Simulation summary

Calculations on Sc₃As (No. 82) with r²SCAN yield a formation enthalpy of -0.80 eV per atom.

Calculations on La6CoRhPt2 (R3) with r²SCAN yield a formation enthalpy of -0.63 eV per atom.

With r²SCAN, we obtain for TaNbCrMn (F-43m) a formation enthalpy of 0.04 eV per atom.

Calculations on ZnCa₃Ge₅O₁₄ (No. 150) with r²SCAN yield a formation enthalpy of -2.26 eV per atom.

Calculations on CdMgO₂ (No. 166) with RPA@r2SCAN yield a formation enthalpy of -2.10 eV per atom.

Calculations on CuPt-ordered GaInSb₂ (No. 160) with r2SCAN+rVV10 yield a formation enthalpy of -0.18 eV per atom.

Calculations on WNiCa₂O₆ (No. 14) with r2SCAN+U yield a formation enthalpy of -2.63 eV per atom.

With HSEsol, we obtain for green phase CuYb₂BaO₅ a formation enthalpy of -2.76 eV per atom.

With optB86b-vdW, we obtain for Pb₂Ca (No. 164) a formation enthalpy of -0.29 eV per atom.

Calculations on SnCaSeO₆ (No. 149) with LDA yield a formation enthalpy of -1.87 eV per atom.

Calculations on C4H5N3Se5 (P-1) with rVV10 yield a formation enthalpy of 0.19 eV per atom.

Calculations on Zr₂La₂O₅S₂ (No. 139) with r²SCAN yield a formation enthalpy of -3.41 eV per atom.

Calculations on ZrSi4C5 (P3m1) with RPA@r2SCAN yield a formation enthalpy of -0.16 eV per atom.

Calculations on Zn₂Au₅Mg (No. 139) with vdW-DF3-opt2 yield a formation enthalpy of -0.31 eV per atom.

With r²SCAN, we obtain for WC (Fm-3m) a formation enthalpy of 0.32 eV per atom. In the lab, WC (P-6m2) shows a formation enthalpy of -40.1 kJ/mol (at 298 K, by combustion calorimetry).

Calculations on Co₁₀BaAs₆ (No. 62) with r²SCAN yield a formation enthalpy of -0.22 eV per atom.

Calculations on GaZnY (No. 71) with r²SCAN yield a formation enthalpy of -0.64 eV per atom.

With HSE06, we obtain for CuSbTeSe (Cmc21) a formation enthalpy of -0.18 eV per atom.

With r²SCAN, we obtain for Zn₃CuCa₃ (No. 12) a formation enthalpy of -0.23 eV per atom.

With r2SCAN+rVV10, we obtain for RuBrCl₅ (No. 15) a formation enthalpy of -0.59 eV per atom.

Calculations on lithium azide (LiN₃) (No. 12) with r²SCAN yield a formation enthalpy of -0.16 eV per atom. In the lab, it shows a formation enthalpy of 10.8 kJ/mol (298 K).

Calculations on RhRuLu₂ (No. 225) with r²SCAN yield a formation enthalpy of -0.76 eV per atom.

With r2SCAN+U, we obtain for MnNiCa₂O₆ (No. 149) a formation enthalpy of -2.18 eV per atom.

With vdW-DF-cx, we obtain for AlV (No. 65) a formation enthalpy of -0.21 eV per atom.

With r²SCAN, we obtain for Ga₄Pd₂Ca₃ (No. 12) a formation enthalpy of -0.68 eV per atom.

Calculations on MgBaGeO₄ (No. 173) with r²SCAN yield a formation enthalpy of -2.62 eV per atom.

Calculations on RhSb (No. 198) with MS-B86bl (remark: doubtful: it includes the strain energy of another functional's geometry) yield a formation enthalpy of -0.33 eV per atom.

Calculations on SnZrHf₂S₈ (No. 12) with r2SCAN+rVV10 yield a formation enthalpy of -1.51 eV per atom.

With r2SCAN+rVV10, we obtain for BaYAuTe3 (Cmcm) a formation enthalpy of -1.45 eV per atom.

Calculations on Sn₂TiZr₄Hf (No. 12) with GAM yield a formation enthalpy of -0.31 eV per atom.

Calculations on SnHgCu₂Te₄ (No. 62) (NSP calculation) with r2SCAN+rVV10 yield a formation enthalpy of -0.13 eV per atom.

With r²SCAN, we obtain for Ir₃FeSc₄ (No. 139) a formation enthalpy of -0.85 eV per atom.